Calculated properties

Y$_3$Mg$_3$AgGa$_2$ (P$\bar{6}$2m, No. 189) / r2SCAN meta-GGA / bulk resistivity times mean free path along the axis where the product is largest: 70.0 ×10⁻¹⁶ Ω m²
TaNbNiPt (P4mm, No. 99) / r2SCAN meta-GGA / C$_{abs}$/V of a small sphere in water (400–700 nm): 9.8 μm²/μm³ / C$_{abs}$/V of a small sphere in water (700–1350 nm): 4.2 μm²/μm³
strontium hexafluorogermanate (R$\bar{3}$, No. 148) / r2SCAN meta-GGA / electron–LO-phonon coupling constant α$_e$: 4.64 / electron-polaron binding energy E$_b$: 212 meV / e⁻ polaron eff. mass: 2.1 m_e / average ħω_LO: 43 meV
SrGa$_4$Te$_7$ (Pmn2$_1$, No. 31) / r2SCAN+rVV10 shifted to the HSE06 gap / theoretical optical absorption onset relative to E$_g$: 0.16 eV / direct absorption onset at α = 10 μm⁻¹: 2.56 eV / optical absorption coefficient for vertical transitions at a wavelength of 589 nm: 1.3 per μm / maximum theoretical PV efficiency for a 0.5-micrometer-thick absorber (direct absorption only): 20.0 %
TiC (Immm), on the lattice of TiB / r2SCAN meta-GGA / ⟨d$_{NN}$⟩: 2.159 Å / average distance from the C site to its 2 nearest neighbors: 2.159 Å
CsMn(CO$_3$)$_2$ (P$\bar{1}$, No. 2) / r2SCAN+U / VB1–VB2 splitting in the spin channel of the VBM: 0.37 eV
rubidium phosphide (P6$_3$/mmc, No. 194) / r2SCAN+rVV10 shifted to the HSE06 gap / refractive index at 589 nm (E ⊥ c): 1.69 / refractive index along the c axis at 589 nm: 2.83
t-barium tetrafluorostannate / HSE06 hybrid DFT / theoretical energy gap: 4.40 eV
calcite-type scandium borate (R$\bar{3}$c, No. 167) / HSE06 hybrid DFT / theoretical energy gap: 6.29 eV
YScP$_2$ (P4/mmm, No. 123) / r2SCAN meta-GGA / bulk resistivity times mean free path along the axis where the product is largest: 89.9 ×10⁻¹⁶ Ω m²
film of FeSi(110) on HfPdSn(110) / r2SCAN+rVV10 / work of separation: 4.19 J/m^2 / closest atomic contact across the interface: 2.47 Å / interface dipole potential: 1.09 eV
cubic perovskite CaNiH$_3$ / r2SCAN meta-GGA / average interband contribution to Im(ε) in the 800–2500 nm range: 5.4
Nb$_2$NiSe$_4$S$_2$ (C2/m, No. 12) / r2SCAN+rVV10 / CIELAB lightness L*: 68 / CIELAB a*: 0.00 / CIELAB yellow-blue coordinate b*: 3 / C*$_{ab}$: 3
La$_2$CdO$_2$ (I4/mmm, No. 139) / DFT (PBEsol) / ρ: 6.335 g/cc / ⟨d$_{NN}$⟩: 2.612 Å / lattice parameter a: 4.136 Å / unit-cell parameter c: 12.94 Å / average distance from the Cd site to its 22 nearest neighbors: 3.852 Å
BVO$_4$ (I4$_1$/amd, No. 141) / DFT (PBEsol) / K$_0$: 274 GPa
chalcopyrite zinc germanium phosphide / a learned potential, quasi-harmonic to first order, on a structure that the potential relaxed and DFT didn't / α$_c$ (300 K, MLIP): 4.1 ×10⁻⁶ K⁻¹; vs lab value: linear thermal expansion coefficient = 5 10⁻⁶/K (tetragonal, single crystal, along c)
perrierite-type Sr$_4$Ti$_5$Si$_4$O$_{22}$ (C2/m, No. 12) / r2SCAN meta-GGA / rms vibrational amplitude of Sr in the a direction at 298 K: 0.077 Å / rms vibrational amplitude of Sr in the b direction at 298 K: 0.094 Å / rms vibrational amplitude of strontium in the c direction at 298 K: 0.082 Å / rms vibrational amplitude of Ti in the a direction at 298 K: 0.080 Å / rms vibrational amplitude of Ti in the b direction at 298 K: 0.058 Å / rms vibrational amplitude of titanium in the c direction at 298 K: 0.072 Å
scheelite YLF / r2SCAN0 / high-frequency dielectric constant ε$_∞$: 2.13 / minimum optical phonon frequency at q = 0: 146 1/cm / frequency of the highest optical mode at the Γ point (LO–TO splitting included): 598 1/cm
KCd$_2$AtO$_6$ (R3, No. 146) / r2SCAN meta-GGA / 3p orbital population per K atom (occupied states): 6.0 / barycentre of the filled part of the K 3p band referenced to the valence band edge E$_v$: -10.92 eV / 4d orbital population per Cd atom (occupied states): 9.9 / barycentre of the filled part of the Cd 4d band referenced to the valence band edge E$_v$: -6.29 eV / 6p orbital population per At atom (occupied states): 1.6 / barycentre of the filled part of the At 6p band referenced to the valence band edge E$_v$: -5.12 eV
Ca$_2$Co$_3$O$_8$ (P$\bar{1}$, No. 2) / r2SCAN+U shifted to the HSE06 gap / refractive index (589 nm, 24° from c): 2.44 / refractive index at 589 nm in a direction 15° from the a axis: 2.71 / 589 nm refractive index along an indicatrix axis inclined at 24° to b: 2.88
Al2Te5 (I4/m), at 600 K / r2SCAN+rVV10 / phonon thermal conductivity in the a direction inside one 100 nm grain: 0.93 W/mK / b-axis lattice thermal conductivity of a single 100 nm grain: 0.93 W/mK / c-axis lattice thermal conductivity of a single 100 nm grain: 1.4 W/mK
Sr$_2$CrO$_5$ (C2/m, No. 12) / r2SCAN + spin-orbit coupling (remark: The undoped crystal's own electrons and holes change the coefficient by 10 μV/K or more up to 10¹⁹ per cm³ at 900 K, and the second set's often at heavier doping and lower temperature too. Those values hang on the gap, and on giving electrons and holes the same relaxation time. r2SCAN usually makes a gap too narrow. HSE06 gives these bands a gap of 2.13 eV) / undoped Seebeck coefficient along the best-conducting direction at 600 K: 850 μV K⁻¹ / undoped Seebeck coefficient along the best-conducting direction at 900 K: 601 μV K⁻¹ / Seebeck coeff. (intrinsic, 2nd most conductive direction, 600 K): -335 μV K⁻¹ / Seebeck coeff. (intrinsic, 2nd most conductive direction, 900 K): -275 μV K⁻¹ / Seebeck coeff. (intrinsic, 3rd most conductive direction, 600 K): -518 μV K⁻¹ / Seebeck coeff. (intrinsic, 3rd most conductive direction, 900 K): -392 μV K⁻¹
orthorhombic lanthanum titanium trioxide, uniaxially strained by -1.6% along [001] / r2SCAN meta-GGA / longest O bond length in the first coordination shell: 2.013 Å / mean strain normal to the load axis: 0.593 %
Sc4Cu3Al (P4/mmm) / r2SCAN meta-GGA / N_3d(E$_F$) of Sc in states/(eV·Sc atom): 0.72 / N_3d(E$_F$) of Cu in states/(eV·Cu atom): 0.12 / N_3p(E$_F$) of Al in states/(eV·Al atom): 0.48
LaZn$_2$InGe (Imm2, No. 44) / PBEsol+D3(BJ) / formation enthalpy: -0.45 eV per atom
Zn$_3$W gate electrode on a-Al$_2$O$_3$ / r2SCAN with HSE06 band edges (remark: a learned potential made the glass; doubtful) / p-type barrier height: 4.457 eV
Ca2PtInO6 (P21/c) / r2SCAN meta-GGA / N_3d(E$_F$) of Ca in states/(eV·Ca atom): 0.049 / N_5d(E$_F$) of Pt in states/(eV·Pt atom): 1.48 / N_5s(E$_F$) of In in states/(eV·In atom): 0.012 / N_5p(E$_F$) of In in states/(eV·In atom): 0.021 / N_2p(E$_F$) of O in states/(eV·O atom): 0.43
chromium(III) oxychloride (Pmmn, No. 59) / optB86b-vdW / K$_0$: 44 GPa; vs lab value: bulk modulus = 29 GPa (orthorhombic FeOCl-type layered ambient phase, single crystal, single-crystal x-ray diffraction in diamond anvil cell)
Zr$_2$AgSn (P4/mmm, No. 123) / r2SCAN meta-GGA / imaginary part of the dielectric constant due to interband transitions at 3 eV: 12 / imaginary part of the dielectric constant due to interband transitions at 5 eV: 12
Ca$_2$Ir$_4$InGe$_3$ (P$\bar{4}$m2, No. 115) / HSEsol / c$_{33}$: 219.5 GPa / c$_{44}$: 37.73 GPa / Poisson's ratio (Voigt–Reuss–Hill average): 0.368
Cs$_3$Mg$_2$PuCl$_9$ (P$\bar{3}$m1, No. 164) / r2SCAN+rVV10 / Pu-projected spin moment magnitude from a calculation with spin-orbit coupling: 5.25 μ_B / total spin magnetic moment with spin-orbit coupling: 5.87 μB per formula unit
Zr$_2$NbGe$_2$ (P4/mbm, No. 127) / r2SCAN+DMFT at 600 K with a fixed double counting, paramagnetic / DMFT spectral gap in the paramagnetic state: 0.0 eV / m*/m$_{band}$ (DMFT): 1.06 / Sommerfeld coefficient γ per formula unit from DMFT: 4.4 mJ/(mol K²) / largest single-axis instantaneous local moment from dynamical mean-field theory: 1.73 μ_B / largest long-lived local moment along one axis in paramagnetic DMFT: 0.11 μ_B